Calculated properties

Within r²SCAN+rVV10, TiSnPtSe<sub>6</sub> (P312, trigonal) (at p = 1.5 GPa) is found to have a min. optical phonon freq. at Γ (imag. as negative) of -87.69 cm^-1.

KI<sub>2</sub> (R-3m, rhombohedral) was studied in DFT-PBEsol, where its min. optical phonon freq. at Γ (imag. as negative) equals 17.69 cm^-1, its direction-averaged optical dielectric constant equals 4.324 and its n<sub>avg</sub> (long-wavelength limit, mean over directions) equals 2.079.

Within DFT-PBEsol, kesterite-type Cu<sub>2</sub>ZnSnSe<sub>4</sub> is found to have a min. optical phonon freq. at Γ (imag. as negative) of 58.89 cm^-1, an average κ<sub>L</sub> at room temperature of 7.554 W m-1 K-1, a κ<sub>lat</sub> ⊥ c at room temperature of 7.543 W m-1 K-1, a κ<sub>L</sub> along the c axis at room temperature of 7.577 W m-1 K-1 and an average lattice thermal conductivity of the isotopically pure crystal at room temperature of 7.659 W m-1 K-1. Experiment gives Cu2ZnSnSe4 (I-4) a thermal conductivity of 3.2 W/(m K) and a thermal conductivity of 3.75 W/(m K) (at slightly above 300 K, on a pressed powder).

Within PET-OMAD-S (machine-learned potential), Ta<sub>3</sub>V<sub>2</sub>Al<sub>6</sub> (Cmmm, orthorhombic) is found to have a min. optical phonon freq. at Γ (imag. as negative) of -61.17 cm^-1.

Within DFT-r2SCAN, Hg<sub>2</sub>SeTe (P3m1, trigonal) is found to have a min. optical phonon freq. at Γ (imag. as negative) of 15.68 cm^-1.

Within PET-OMat-S+D3(BJ) (machine-learned potential), Mg<sub>2</sub>HgZn<sub>2</sub>Se<sub>5</sub> (R3m, rhombohedral) (uniaxial [11-20] strain of +2%) is found to have a min. optical phonon freq. at Γ (imag. as negative) of 19.74 cm^-1.

Sc<sub>3</sub>AlN (P6<sub>3</sub>/mmc, hexagonal) was studied in HSE12, where its min. optical phonon freq. at Γ (imag. as negative) equals 126.9 cm^-1.

HfPt<sub>2</sub>Si<sub>2</sub> (I4/mmm, tetragonal) (with the lattice vectors of HfNi<sub>2</sub>Si<sub>2</sub>) was studied in DFT-HSE06, where its min. optical phonon freq. at Γ (imag. as negative) equals -84.41 cm^-1.

rock-salt MgO (sheared by +3% between the [001] and [110] axes) was studied in DFT-PBEsol, where its min. optical phonon freq. at Γ (imag. as negative) equals 385.8 cm^-1, its direction-averaged optical dielectric constant equals 3.248 and its n<sub>avg</sub> (long-wavelength limit, mean over directions) equals 1.802. Experimentally, unstrained MgO (Fm-3m) has a refractive index of 1.7366 (at 589 nm, isotropic). Experimentally, unstrained MgO (NaCl type, Fm-3m) has an electronic permittivity of 2.95 (infrared reflectivity oscillator fit).

Within DFT-r2SCAN, Lu2Se3 (R-3c) is found to have a min. optical phonon freq. at Γ (imag. as negative) of 59.52 cm^-1, a direction-averaged optical dielectric constant of 6.572, a n<sub>avg</sub> (long-wavelength limit, mean over directions) of 2.563 and a birefringence n<sub>∥</sub> − n<sub>⊥</sub> relative to the optic axis of 0.004.

ZrV<sub>4</sub>W (F-43m, cubic) (at p = 6 GPa) was studied in HISS, where its min. optical phonon freq. at Γ (imag. as negative) equals 169.8 cm^-1.

Hg<sub>2</sub>Zn<sub>3</sub>Se<sub>4</sub>Te (R3m, rhombohedral) (+1% biaxial strain in (0001), no Poisson relaxation) was studied in SevenNet-l3i5+D3(BJ) (machine-learned potential), where its min. optical phonon freq. at Γ (imag. as negative) equals 17.85 cm^-1.

Within DFT-HSE06, Ti2InO (P63/mmc) is found to have a min. optical phonon freq. at Γ (imag. as negative) of 46.48 cm^-1.

Within CHGNet 0.3.0 (machine-learned potential), Al<sub>4</sub>AsS<sub>3</sub> (I4/mmm, tetragonal) (+3.6% strain along the [001] axis, no transverse cell relaxation) is found to have a min. optical phonon freq. at Γ (imag. as negative) of -360.5 cm^-1.

Within PET-OMat-S+D3(BJ) (machine-learned potential), GaCl (Cmcm, orthorhombic) (remark: doubtful: it relaxed to a cell whose proportions differ from the given one's by over 8%) is found to have a min. optical phonon freq. at Γ (imag. as negative) of 61.90 cm^-1.

Hf3Se2 (I4/mmm) was studied in HSE06+D3(BJ), where its min. optical phonon freq. at Γ (imag. as negative) equals 82.84 cm^-1.